DFT results

PBEsol+DMFT run on TiSSe (P63mc) finished: coefficient of the T-linear term in the electronic heat capacity = 1.458 mJ/(mol K²)
r²SCAN run on Y2Ag15Zn2 (R-3m) finished: energy above the ground-state hull = 107 meV/atom, cohesion energy = 2.89 eV atom⁻¹, total density of states (TDOS) at E_F = 0.47 per eV per atom, bare Sommerfeld coefficient = 21.3 mJ/(mol K²), crystallographic density D_x = 8.84 g/cm^3
r²SCAN run on Sc3Mg3Pd2Pt (P-62m) finished: energy above the ground-state hull = 23 meV/atom, cohesion energy = 4.17 eV atom⁻¹, total density of states (TDOS) at E_F = 0.70 per eV per atom, bare Sommerfeld coefficient = 14.76 mJ/(mol K²), crystallographic density D_x = 5.94 g/cm^3, SOC-corrected formation energy = -0.712 eV atom⁻¹
r2SCAN+rVV10 run on a-(B2O3)0.59(P2O5)0.23(Al2O3)0.18 (remark: a learned potential made the glass) finished: vibrational entropy (300 K) = 1.64 k_B per atom, zero-point energy (ZPE) = 118 meV/atom
r²SCAN run on Ce3Rh2Ge2 (Pbcm) finished: energy above the ground-state hull = 0.0 meV/atom, cohesion energy = 5.29 eV atom⁻¹, total density of states (TDOS) at E_F = 1.06 per eV per atom, bare Sommerfeld coefficient = 17.50 mJ/(mol K²), crystallographic density D_x = 8.35 g/cm^3
r2SCAN+rVV10 run on 1T-hafnium ditelluride (HfTe2) finished: isochoric heat capacity C_V at T = 50 K = 38.1 J/(mol K), isochoric heat capacity C_V at T = 100 K = 61.2 J/(mol K), isochoric heat capacity C_V at T = 200 K = 71.1 J/(mol K), isochoric heat capacity C_V at T = 298 K = 73.2 J/(mol K), isochoric heat capacity C_V at T = 600 K = 74.4 J/(mol K), isochoric heat capacity C_V at T = 1000 K = 74.7 J/(mol K)
PBEsol+DMFT run on RuGaGe (F-43m) finished: coefficient of the T-linear term in the electronic heat capacity = 4.239 mJ/(mol K²)
r²SCAN run on CaNi2Al (Pmmn) finished: energy above the ground-state hull = 52 meV/atom, cohesion energy = 4.09 eV atom⁻¹, total density of states (TDOS) at E_F = 0.41 per eV per atom, bare Sommerfeld coefficient = 3.84 mJ/(mol K²), crystallographic density D_x = 4.28 g/cm^3
r²SCAN run on Sr2AuO3 (Immm) finished: energy above the ground-state hull = 81 meV/atom, cohesion energy = 4.67 eV atom⁻¹, total density of states (TDOS) at E_F = 0.07 per eV per atom, bare Sommerfeld coefficient = 1.02 mJ/(mol K²), crystallographic density D_x = 7.27 g/cm^3, SOC-corrected formation energy = -2.088 eV atom⁻¹
r²SCAN run on Fe2NiRh (Pmmm) finished: energy above the ground-state hull = 83 meV/atom, cohesion energy = 4.96 eV atom⁻¹, total density of states (TDOS) at E_F = 0.79 per eV per atom, bare Sommerfeld coefficient = 7.48 mJ/(mol K²), crystallographic density D_x = 9.11 g/cm^3
PBEsol+DMFT run on ZrRuFeSn (F-43m) finished: coefficient of the T-linear term in the electronic heat capacity = 1.128 mJ/(mol K²)
r²SCAN run on CuAu (Pm-3m) finished: energy above the ground-state hull = 5 meV/atom, cohesion energy = 3.71 eV atom⁻¹, total density of states (TDOS) at E_F = 0.28 per eV per atom, bare Sommerfeld coefficient = 1.34 mJ/(mol K²), crystallographic density D_x = 14.91 g/cm^3, SOC-corrected formation energy = -0.059 eV atom⁻¹; vs measured: CuAu (tetra-auricupride, P4/mmm): density 15.03 g/cm³; CuAu (P4/mmm): formation enthalpy -17.99 kJ/mol (320 K, liquid tin solution calorimetry)
PBEsol+DMFT run on CrRh2 (I4/mmm), (001) face, 11.0 Å film finished: coefficient of the T-linear term in the electronic heat capacity = 12.597 mJ/(mol K²)
a learned potential, harmonic, at constant volume, without any electrons' part, on a structure that the potential relaxed and DFT didn't run on La5In2 (Ibam) finished: constant-volume heat capacity C_V at 298 K (MLIP, harmonic approximation) = 172.2 J/(mol K)
r²SCAN run on MgPd8Te2 (P-1) finished: energy above the ground-state hull = 50 meV/atom, cohesion energy = 3.90 eV atom⁻¹, total density of states (TDOS) at E_F = 0.39 per eV per atom, bare Sommerfeld coefficient = 10.0 mJ/(mol K²), crystallographic density D_x = 10.06 g/cm^3, SOC-corrected formation energy = -0.336 eV atom⁻¹
r²SCAN run on Fe3Ni4Pt4 (Immm) finished: energy above the ground-state hull = 55 meV/atom, cohesion energy = 5.25 eV atom⁻¹, total density of states (TDOS) at E_F = 0.74 per eV per atom, bare Sommerfeld coefficient = 19.2 mJ/(mol K²), crystallographic density D_x = 13.86 g/cm^3, SOC-corrected formation energy = -0.211 eV atom⁻¹
r²SCAN run on BaAg2O2 (I4_1/amd) finished: S_vib(50 K) = 33.5 J/(mol K), S_vib(100 K) = 79.0 J/(mol K), S_vib(200 K) = 141.5 J/(mol K), S_vib(298 K) = 184.0 J/(mol K), S_vib(600 K) = 266.0 J/(mol K), S_vib(1000 K) = 328.5 J/(mol K)
r²SCAN run on CuAg7Zn4 (P-1) finished: energy above the ground-state hull = 42 meV/atom, cohesion energy = 2.50 eV atom⁻¹, total density of states (TDOS) at E_F = 0.25 per eV per atom, bare Sommerfeld coefficient = 7.1 mJ/(mol K²), crystallographic density D_x = 9.53 g/cm^3
r²SCAN run on Ca8Pt2Sb (C2/m) finished: energy above the ground-state hull = 90 meV/atom, cohesion energy = 3.45 eV atom⁻¹, total density of states (TDOS) at E_F = 0.51 per eV per atom, bare Sommerfeld coefficient = 13.2 mJ/(mol K²), crystallographic density D_x = 4.11 g/cm^3, SOC-corrected formation energy = -0.656 eV atom⁻¹
r2SCAN+rVV10 run on Hf4SiTe5 (C2/m) finished: energy above the ground-state hull = 74 meV/atom, cohesion energy = 5.29 eV atom⁻¹, total density of states (TDOS) at E_F = 0.40 per eV per atom, bare Sommerfeld coefficient = 9.3 mJ/(mol K²), crystallographic density D_x = 8.67 g/cm^3, SOC-corrected formation energy = -0.874 eV atom⁻¹
r²SCAN run on Ba5Ag2In (I4/mcm) finished: energy above the ground-state hull = 10 meV/atom, cohesion energy = 2.59 eV atom⁻¹, total density of states (TDOS) at E_F = 0.80 per eV per atom, bare Sommerfeld coefficient = 15.12 mJ/(mol K²), crystallographic density D_x = 5.01 g/cm^3
r²SCAN run on La3ScAg4 (P4/mmm) finished: energy above the ground-state hull = 30 meV/atom, cohesion energy = 3.65 eV atom⁻¹, total density of states (TDOS) at E_F = 0.87 per eV per atom, bare Sommerfeld coefficient = 16.40 mJ/(mol K²), crystallographic density D_x = 7.26 g/cm^3
r²SCAN run on MgNbPd6 (P4/mmm) finished: energy above the ground-state hull = 0.0 meV/atom, cohesion energy = 4.62 eV atom⁻¹, total density of states (TDOS) at E_F = 0.30 per eV per atom, bare Sommerfeld coefficient = 5.60 mJ/(mol K²), crystallographic density D_x = 10.33 g/cm^3
r²SCAN run on α-Zr (P63/mmc) finished: superconducting gap Δ = 0.21 meV, relative width of the superconducting gap distribution = 36 %, superconducting London penetration depth = 60 nm, superconducting coherence length = 290 nm, phonon-enhanced Sommerfeld coefficient = 2.6 mJ/(K² mol of formula units), N(E_F) for both spins = 0.72 per eV per atom; vs measured: Sommerfeld coefficient 2.8 mJ/(mol K²) (normal state, high-purity sample, low-temperature calorimetry)
r2SCAN+rVV10 run on a-Si55H45 (ρ = 2.042 g/cm³) (remark: a learned potential made the glass) finished: vibrational entropy (300 K) = 1.68 k_B per atom, zero-point energy (ZPE) = 129 meV/atom
r²SCAN run on Mg2Au2Al (P4/mbm) finished: energy above the ground-state hull = 93 meV/atom, cohesion energy = 3.24 eV atom⁻¹, total density of states (TDOS) at E_F = 0.32 per eV per atom, bare Sommerfeld coefficient = 3.80 mJ/(mol K²), crystallographic density D_x = 8.40 g/cm^3, SOC-corrected formation energy = -0.480 eV atom⁻¹
r²SCAN run on SrMgAu (P4/nmm) finished: energy above the ground-state hull = 0.0 meV/atom, cohesion energy = 2.94 eV atom⁻¹, total density of states (TDOS) at E_F = 0.65 per eV per atom, bare Sommerfeld coefficient = 4.59 mJ/(mol K²), crystallographic density D_x = 6.38 g/cm^3, SOC-corrected formation energy = -0.644 eV atom⁻¹
r2SCAN+rVV10 run on Sr4P (Fdd2) finished: energy above the ground-state hull = 65 meV/atom, cohesion energy = 2.85 eV atom⁻¹, total density of states (TDOS) at E_F = 0.10 per eV per atom, bare Sommerfeld coefficient = 1.15 mJ/(mol K²), crystallographic density D_x = 2.80 g/cm^3
PBEsol+DMFT run on TaNbV2C3 (R3m) finished: coefficient of the T-linear term in the electronic heat capacity = 9.023 mJ/(mol K²)
r²SCAN run on BaSc2Pt9 (R-3m) finished: energy above the ground-state hull = 195 meV/atom, cohesion energy = 5.89 eV atom⁻¹, total density of states (TDOS) at E_F = 0.79 per eV per atom, bare Sommerfeld coefficient = 22.4 mJ/(mol K²), crystallographic density D_x = 15.01 g/cm^3, SOC-corrected formation energy = -0.767 eV atom⁻¹
r²SCAN run on YFe4In (F-43m) finished: energy above the ground-state hull = 180 meV/atom, cohesion energy = 4.22 eV atom⁻¹, total density of states (TDOS) at E_F = 0.45 per eV per atom, bare Sommerfeld coefficient = 6.42 mJ/(mol K²), crystallographic density D_x = 7.43 g/cm^3
r²SCAN run on TaCo4Rh (F-43m) finished: energy above the ground-state hull = 24 meV/atom, cohesion energy = 5.55 eV atom⁻¹, total density of states (TDOS) at E_F = 1.08 per eV per atom, bare Sommerfeld coefficient = 15.24 mJ/(mol K²), crystallographic density D_x = 11.68 g/cm^3, SOC-corrected formation energy = -0.169 eV atom⁻¹